Crystal & Space group & Case & Functional & Atomic volume [Å3/atom] & lab value \\
\hline
Fe4O5F3 & P1 & - & r2SCAN+U & 11 & - \\
HfGeTe & No. 129 & - & r2SCAN meta-GGA & 21 & volume = 21.22 Å³/atom (diffraction) \\
CrAl2S4 & No. 2 & - & r2SCAN meta-GGA & 18 & - \\
CuMgKS2 & No. 13 & pressurized to 4.5 GPa & HSE06 hybrid DFT & 21 & - \\
BiPdRhLaAs & No. 129 & - & DFT (PBEsol) & 21 & - \\
AuPd2Sc & No. 123 & - & HSE06 hybrid DFT & 16 & - \\
HfNiYN3 & No. 62 & - & r2SCAN meta-GGA & 11 & - \\
silver tetracyanoborate (AgBC4N4) & No. 215 & pressurized to 3 GPa & r2SCAN meta-GGA & 18 & - \\
Ni3Pt2Co3Fe8 & No. 38 & (100) plane strained biaxially by +0.8% & EAM (force field) & 12 & - \\
CrV4 & No. 166 & pressurized to 12 GPa & rev-vdW-DF2 & 12 & - \\
Ba3VNbO8 & No. 166 & substitutionally disordered alloy & r2SCAN meta-GGA & 17 & - \\
HfSn2Se5S & No. 8 & - & r2SCAN+D3(BJ) & 26 & - \\
TlAgZn2O4 & R-3m & - & r2SCAN meta-GGA & 14 & - \\
tin monoxide (SnO) & No. 64 & - & PET-OMat-S+D3(BJ) (machine-learned potential) & 17 & SnO (P4/nmm): volume = 17.48 Å³/atom (diffraction) \\
Al4InAuY & No. 123 & - & DFT (PBEsol) & 20 & - \\
Pb2AgIBr4 & No. 12 & - & r2SCAN+rVV10 & 30 & - \\